monoclinic Te2O5 in P21; DFT-HSE06; computed electronic band gap 3.29 eV
Au4Al2Sn3BiSb2 in I-42m, on the lattice of Au4In2Sn3BiSb2; DFT-PBEsol; computed electronic band gap 0.00 eV
(11-20)-oriented rhombohedral intermetallic BaCaIrGa surface in R3m, 4.3 Å slab; r²SCAN+D3(BJ)-ATM+SOC; computed electronic band gap 0.00 eV
AgInTe2 in I-42d; HSE06+D3; computed electronic band gap 1.12 eV; vs observed: band gap 0.95 eV (chalcopyrite, thermal gap at 0 K)
rhombohedral scandium gallium oxide (ScGaO3) in R3m; DFT-HSE06; computed electronic band gap 4.82 eV
monoclinic AlPO4 in P21; DFT-HSE06; computed electronic band gap 7.43 eV; vs observed: AlPO4 (phase not stated): optical gap 8.1 eV
orthorhombic intermetallic Fe13Ni in Amm2, biaxial ε∥ = -1.5%, (100) plane; DFT-PBEsol (remark: doubtful); computed electronic band gap 0.00 eV
ZnCN2 in R-3m; B3PW91; computed electronic band gap 3.73 eV; vs observed: ZnCN2 (I-42d): band gap 4.32 eV (indirect gap)
monoclinic ordered CuAlSe0.5S0.5Te in C2; DFT-HSE06; computed electronic band gap 1.87 eV
LiTiVSe4 in Cm; DFT-HSE06; computed electronic band gap 0.45 eV
monoclinic copper gallium chloride (CuGa2Cl8) in P21/c; r²SCAN+rVV10; computed electronic band gap 1.22 eV
orthorhombic Pb3O2(CO3) in Pnma; r²SCAN+rVV10; computed electronic band gap 2.85 eV
NiZnSi6N6 in Fm-3m; DFT-HSE06; computed electronic band gap 1.38 eV
triclinic barium silver fluoride (BaAgF5) in P-1; DFT-HSE06; computed electronic band gap 3.62 eV
cubic intermetallic ScRuRhIn in F-43m; DFT-r2SCAN; computed electronic band gap 0.00 eV
triclinic Co(C6H6O2N4S)2(NO3)2 in P-1; DFT-HSE06; computed electronic band gap 4.30 eV
orthorhombic GeS2 in Pnnm; DFT-HSE06; computed electronic band gap 0.67 eV; vs observed: GeS2 (amorphous): optical gap 3.07 eV
rhombohedral sodium platinum germanide (Na2Pt3Ge) in R-3m; DFT-r2SCAN; computed electronic band gap 0.00 eV
monoclinic Gd2Si2O7 in C2/m, 10 GPa; DD-r²SCANH; computed electronic band gap 7.66 eV
rhombohedral copper manganese chromium selenide (Cu3MnCr8Se16) in R3m; DFT-HSE06; computed electronic band gap 0.00 eV
Ti3CuZn2 in P4/mmm; DFT-HSE06; computed electronic band gap 0.00 eV
rhombohedral zinc manganese chromium sulfide (ZnMn3Cr8S16) in R3m; DFT-HSE06; computed electronic band gap 2.13 eV
wurtzite CdSe, biaxial ε∥ = -1%, (10-10) plane; DFT-PBEsol; computed electronic band gap 0.53 eV; vs observed: unstrained CdSe (wurtzite, P63mc): band gap 1.73 eV
orthorhombic Sr2VO4I in Pbcm; DFT-HSE06; computed electronic band gap 4.02 eV